Measured properties

According to lab measurements, GaBi4Cl4 (P63, 108 atoms per cell, diffraction) has a volume of the conventional unit cell of 3545 Å³.

In the laboratory, C7H8CdO9 (P1, 25 atoms per cell, 120 K, diffraction) shows a volume of the conventional unit cell of 237.8 Å³.